Computed values

HSE06 gives BiMg30CoO32 in #123 a theoretical energy gap of 2.48 eV.
HSE06 gives EuGdV2O8 in #119 a theoretical energy gap of 3.46 eV.
r2SCAN+U gives Ba3Fe2TiO8 in #40 a theoretical energy gap of 2.08 eV.
HSE06 predicts that TlNpMoO6 in #163 has a theoretical energy gap of 2.36 eV.
HSE06 gives InVF3 in Pm-3m a theoretical energy gap of 2.28 eV.
r2SCAN predicts that ZrTaN3 in Cm has a theoretical energy gap of 1.03 eV.
HSE06 predicts that CuMgBr4 in C2/m has a theoretical energy gap of 1.47 eV.
HSE06 gives Li2ZnSi in #194 a theoretical energy gap of 0.00 eV.
HSE06 predicts that Zr2N in #141 has a theoretical energy gap of 0.00 eV.
r2SCAN gives Mn2CoNi in Fm-3m a theoretical energy gap of 0.00 eV.
HSE06 predicts that C3H8N10O4 in #2 has a theoretical energy gap of 3.05 eV.
HSE06 predicts that Cs3MnBr7 in #127 has a theoretical energy gap of 1.12 eV.
HSE06 predicts that Ca3AgAlAs2Se2 in #9 has a theoretical energy gap of 2.29 eV.
LDA gives Rb2CrF5 in P4/mmm (+4.5% biaxial strain in the (001) plane, other dimensions held) a theoretical energy gap of 1.39 eV.
r2SCAN+rVV10 gives Ag2Al2Te3S in #5 a theoretical energy gap of 1.70 eV.
When NbTe2 (C2/m) is measured, the band gap is 0 eV (a metal, no gap). r2SCAN+D4 predicts that 1T-NbTe2 in P-3m1 has a theoretical energy gap of 0.00 eV.
PBEsol gives Cu2GeSTe2 in #44 a theoretical energy gap of 0.00 eV.
HSE06 gives La6Se5S in C2/m a theoretical energy gap of 0.00 eV.
r2SCAN predicts that Hf2MnRu in #225 has a theoretical energy gap of 0.00 eV.
HSE06 predicts that CrVWO6 in #163 has a theoretical energy gap of 2.05 eV.
HSE06 gives Mg3MoN4 in #31 a theoretical energy gap of 4.26 eV.
HSE06 gives C14H12F2N4O4 in #9 a theoretical energy gap of 4.47 eV.
r2SCAN gives BaTiSi3O9 in P-6c2 a theoretical energy gap of 3.69 eV.
r2SCAN gives TlGaTeO6 in #163 a theoretical energy gap of 1.08 eV.